Computed values

At the r2SCAN+rVV10 level, C12H16B2CaO6 in P-1, No. 2 shows an average Bader charge of Ca of 1.66 e, an average Bader charge of H of 0.25 e, an average Bader charge of B of 2.32 e, an average Bader charge of C of -0.15 e and an average Bader charge of O of -1.41 e.
According to DFT-PBEsol, Ba2HfS2Te2 in I4/mmm, No. 139 has a VRH shear modulus G of 26.71 GPa, a modulus of elasticity (Hill average) of 68.22 GPa, an elastic stiffness constant C11 of 119.6 GPa, an elastic stiffness constant C12 of 38.48 GPa, an elastic stiffness constant C13 of 17.68 GPa and an elastic stiffness constant C33 of 84.40 GPa.
At the r2SCAN+U level, K2BaV3F12 in C2/m, No. 12 shows a V–F nearest-neighbor distance of 1.87 Å, a K–F nearest-neighbor distance of 2.50 Å and a Ba–F nearest-neighbor distance of 2.67 Å.
According to CHGNet 0.3.0 (machine-learned potential), Ru2Co2Ni in P2/m, No. 10 (-2% biaxial strain in the (001) plane) (remark: without LO-TO splitting) has a top zone-centre optical mode of 231 cm⁻¹.
At the DFT-r2SCAN level, CaTi2SnO6 in Amm2, No. 38 shows a per-axis rms displacement of Ca atoms from equilibrium at 298 K of 0.087 Å, a per-axis rms displacement of Ti atoms from equilibrium at 298 K of 0.071 Å, a per-axis rms displacement of Sn atoms from equilibrium at 298 K of 0.084 Å and a per-axis rms displacement of O atoms from equilibrium at 298 K of 0.091 Å.
According to r2SCAN+rVV10, Ba3U2VS9 in P-3m1 has a max. atomic-sphere spin moment ms of 1.95 μ_B.
At the PET-MAD-S 1.6 (machine-learned potential) level, BaSrS6 in Pc (2 + 2 superlattice) shows an atomic volume of 26.9 Å^3/atom.
According to DFT-r2SCAN, CsRhF4 in P-1, No. 2 has an elastic constant C24 of 2.7 GPa, an elastic constant C25 of -1.7 GPa, an elastic constant C26 of 1.4 GPa, an elastic constant C34 of 5.3 GPa, an elastic constant C35 of 1.3 GPa and an elastic constant C36 of 1.7 GPa.
At the r2SCAN+rVV10 level, Al2S2BrCl in Cm shows an Al–Cl nearest-neighbor distance of 2.10 Å, an Al–Br nearest-neighbor distance of 2.25 Å and an Al–S nearest-neighbor distance of 2.29 Å.
According to DFT-r2SCAN, Y2HfCo in Pnma, No. 62 has an average Bader charge of Y of 1.26 e, an average Bader charge of Hf of -0.09 e and an average Bader charge of Co of -2.42 e.
According to DFT-r2SCAN, SrAs2O6 in P63/mcm, No. 193 has an average phonon frequency of the Sr atoms of 140 cm⁻¹, an average phonon frequency of the As atoms of 320 cm⁻¹ and an average phonon frequency of the O atoms of 506 cm⁻¹.
According to DFT-r2SCAN, V3Ir5 in Amm2 has a free-carrier plasma frequency of 3.26 eV, a root-mean-square Fermi velocity of 3.27 ×10⁵ m/s, a ρλ of 16.6 ×10⁻¹⁶ Ω m², a smallest principal plasma frequency of 2.78 eV, a plasma frequency along the direction where it is highest of 3.69 eV and a product of resistivity and electron mean free path along the most favourable axis of 12.5 ×10⁻¹⁶ Ω m².
At the r2SCAN+rVV10 level, LaMnSe3 in P21/c, No. 14 shows a density-of-states mass of conduction electrons of 2.3 mₑ, a conduction-band effective DOS at 300 K of 8.6e+19 per cm³, a ΔE to next CB (same spin) of 0.01 eV, an effective hole mass of 0.64 mₑ, a density of states effective mass of holes of 2.2 mₑ and a valence-band effective DOS at 300 K of 8e+19 per cm³.
At the r2SCAN+rVV10, from the optical spectrum level, MgHf4S8 in F-43m shows an intraband plasma energy ħω_p of 2.91 eV.
At the r2SCAN+rVV10 level, C10H11NO2 in P21 shows a B/G ratio of 2.08, a longitudinal speed of sound of 3.97 km/s, a shear-wave speed cs of 2.15 km/s, a mean sound velocity vm of 2.40 km/s, a Debye temperature TD of 349 K and an amorphous limit of the lattice thermal conductivity of 1.1 W m-1 K-1.
At the DFT-r2SCAN level, BaSnO3 in Cmcm, No. 63 shows a VRH shear modulus G of 69.99 GPa, a modulus of elasticity (Hill average) of 179.0 GPa, a polycrystalline Poisson's ratio ν (Hill average) of 0.279, a longitudinal wave velocity of the polycrystalline aggregate of 5.744 km/s and a transverse wave speed cT in a polycrystalline solid of 3.180 km/s. In experiments on BaSnO3 (Pm-3m), the shear modulus is 99.9 GPa (polycrystal, 95% dense, ultrasonic pulse-echo), the Young's modulus is 244 GPa (powder, ultrasonic pulse-echo) and the transverse speed of sound is 3.82 km/s (polycrystal, 95% dense, 295 K, ultrasonic pulse-echo). In experiments on BaSnO3 (cubic, Pm-3m), the Poisson's ratio is 0.22 (ceramic) and the longitudinal speed of sound is 6150 m/s, or 6.15 km/s (single crystal, 298 K, flux-grown).
At the a hybrid's calculation of manganese's light (HSE06 ΔSCF on r2SCAN+U's structure, scaled to measurement) level, NaCdAlF6 in P6322, No. 182 shows a Mn²⁺ emission energy of 2.54 eV.
At the DFT-r2SCAN level, AuCuFe2O4 in P-6m2, No. 187 (+2.4% biaxial strain in the (0001) plane) shows a unit-cell parameter a of 3.104 Å, a cell parameter along the c axis of 11.77 Å, a calculated density of 7.375 g cm⁻³, a mean nearest-neighbor separation of 1.965 Å, a minimum first-shell distance around Au of 2.048 Å and a longest Au bond length in the first coordination shell of 2.048 Å.
According to DFT-PBEsol, In5As4P in Imm2, No. 44 has a VRH shear modulus G of 27.57 GPa, a modulus of elasticity (Hill average) of 71.33 GPa, a highest Γ-point phonon frequency of the simulation cell of 307.4 cm⁻¹, a polycrystalline Poisson's ratio ν (Hill average) of 0.294, a Vickers hardness (empirical model) of 4.163 GPa and a longitudinal wave velocity of the polycrystalline aggregate of 4.165 km/s.
According to HSE06 + SOC, CB electrons in Ba2V2O7 in C2/m, No. 12 has a (S²σ/τ)_max at T = 300 K of 13 ×10¹⁰ W/(m K² s), a (S²σ/τ)_max at T = 600 K of 18 ×10¹⁰ W/(m K² s) and a (S²σ/τ)_max at T = 900 K of 17 ×10¹⁰ W/(m K² s).
According to DFT-r2SCAN, Sc2Mn5AlB2 in P4/mbm has a net spin moment of 1.22 μB per atom.
According to DFT-r2SCAN, ZrAl2Si in I-4m2, No. 119 has a free-carrier plasma frequency of 2.73 eV, a root-mean-square Fermi velocity of 4.71 ×10⁵ m/s, a ρλ of 34.3 ×10⁻¹⁶ Ω m², a smallest principal plasma frequency of 2.13 eV, a plasma frequency along the direction where it is highest of 2.98 eV and a product of resistivity and electron mean free path along the most favourable axis of 30.5 ×10⁻¹⁶ Ω m².
At the DFT-r2SCAN level, ErCuPb in P63mc, No. 186 shows an average QTAIM atomic volume of Er of 17.0 Å^3, an average QTAIM atomic volume of Cu of 18.0 Å^3 and an average QTAIM atomic volume of Pb of 30.3 Å^3.
According to DFT-r2SCAN, ScMgAuSn in Pmmm, No. 47 has a free-carrier plasma frequency of 5.30 eV, a root-mean-square Fermi velocity of 7.63 ×10⁵ m/s, a ρλ of 14.0 ×10⁻¹⁶ Ω m², a smallest principal plasma frequency of 4.76 eV, a plasma frequency along the direction where it is highest of 5.70 eV and a product of resistivity and electron mean free path along the most favourable axis of 12.7 ×10⁻¹⁶ Ω m².